Simulation summary

r2SCAN predicts that orthorhombic palladium platinum germanide (PdPtGe4) [Pnc2] has a L* of 78, a CIELAB a* of 1, a b* coordinate in CIELAB colour space of -2 and a CIELAB chroma C* of 2. r2SCAN+rVV10 predicts that orthorhombic barium gold selenide (Ba4AuSe3) [Pmmm] has a resistivity–mean free path product along the worst axis of 64.1 ×10⁻¹⁶ Ω m² and a transport spin polarization P_t of 32 %. r2SCAN+rVV10 predicts that WO2IBr [Cc] has an average Bader volume of W of 10.6 Å³, an average Bader volume of O of 14.1 Å³, an average Bader volume of I of 41.8 Å³ and an average Bader volume of Br of 35.7 Å³. r2SCAN+rVV10 predicts that monoclinic RbHg2S2Br [P21/m] has a magnitude of e²qQ/h at the Br site of 26.2 MHz and a highest zero-field quadrupole resonance frequency of the Br nuclei of 14.3 MHz. r2SCAN gives hexagonal Cm2CoB3 [P6/mmm] a ρ of 11.78 g/cm³, an energy relative to the most stable decomposition products of 241 meV atom⁻¹, an atomisation energy per atom of 5.36 eV atom⁻¹ and a density of states at the Fermi level of 0.68 per eV per atom. r2SCAN+D3(BJ) predicts that monoclinic InGa3Te2Se2 [Cm] (uniaxial strain ∥ [010]: -1%) has an E(ε) − E(0) of 0.690 meV atom⁻¹ and an axial stress under uniaxial loading (tensile positive) of -0.740 GPa. r2SCAN gives monoclinic strontium magnesium aluminum carbide (SrMgAl4C4) [P2/m] a calculated band gap E_g of 1.29 eV. r2SCAN predicts that monoclinic Ti8WBi2 intermetallic [C2/m] has a 3d orbital population per Ti atom (occupied states) of 3.0, an occupied Ti 3d band centre relative to E_F of -1.38 eV, a 5d orbital population per W atom (occupied states) of 5.2, an occupied W 5d band centre relative to E_F of -2.12 eV, a 6s orbital population per Bi atom (occupied states) of 1.6 and an occupied Bi 6s band centre relative to E_F of -12.02 eV. r2SCAN+D4 predicts that orthorhombic TeF4 [P212121] has a V/N of 14.7 A^3/atom. Measurements on it find a volume of 16.07 Å³/atom (diffraction). r2SCAN gives hexagonal Nb4AuC2As [P-6m2] a Fermi-level density of states of 0.32 per eV per atom. r2SCAN+rVV10 shifted to the HSE06 gap predicts that monoclinic sodium lanthanum praseodymium sulfide (Na2LaPrS4) [P2/m] has a long-wavelength refractive index of 2.25, a high-frequency dielectric constant of 5.04, a n at 589 nm of 2.37, a Δn (long-wavelength limit) of 0.121, a refractive-index anisotropy at 589 nm of 0.146 and a reciprocal dispersive power of 13. r2SCAN gives the 121Sb Mössbauer spectrum of BiSbO4 [P21/c] a Sb isomer shift relative to InSb of 7.57 mm/s, a quadrupolar coupling constant at the Sb nucleus of 6.66 mm/s, a V_zz(Sb) of -15.2 ×10²¹ V/m² and an EFG asymmetry parameter η at the Sb site of 0.16.